Crystal & Symmetry & System & lab value & Functional & Result \\
\hline
In$_4$P$_2$Te$_3$ & No. 44 & - & - & r2SCAN+rVV10 & calculated density 5.38 g/cm3; E$_{compound}$ − E$_{competing}$ phases 17 meV atom⁻¹; atomization energy per atom 3.17 eV per atom \\
La$_2$Pt$_3$Sb & No. 69 & - & - & r²SCAN & ρλ figure of merit along the worst transport axis 85.5 ×10⁻¹⁶ Ω m² \\
InTe & P63/mmc & - & InTe (P63/mmc): band gap = 1.8 eV (film, 2 layers, scanning tunnelling spectroscopy) & HSE06 & calculated lowest direct bandgap 1.09 eV; calculated band gap with SOC 0.90 eV \\
Nb$_3$Mn$_3$C & No. 109 & - & - & r²SCAN & volume 14.3 Å³ per atom \\
CuAu2Zn & I4/mmm & - & - & r²SCAN & Cu-3d N(E$_F$) per eV per Cu atom 0.10; Au-5d N(E$_F$) per eV per Au atom 0.067; Zn-3d N(E$_F$) per eV per Zn atom 0.006 \\
CaZnO2 & Pna21 & (110) surface, ending in O over Zn, O and Ca, from the bulk band edges & - & r²SCAN & surface ionisation energy 5.02 eV \\
V$_6$FePt & No. 200 & - & - & r²SCAN & largest spin magnetic moment in an atom-centered sphere 2.04 Bohr magnetons \\
Sr$_2$Rh$_3$AgSn$_4$ & No. 115 & - & - & r²SCAN & plasma energy 4.05 eV; rms Fermi velocity ⟨v_F²⟩^(1/2) 4.94 ×10⁵ m/s; interconnect figure of merit ρλ 15.4 ×10⁻¹⁶ Ω m²; minimum plasma frequency 2.72 eV; ħω_p (max) 4.57 eV; product of resistivity and electron mean free path along the most favourable axis 12.0 ×10⁻¹⁶ Ω m² \\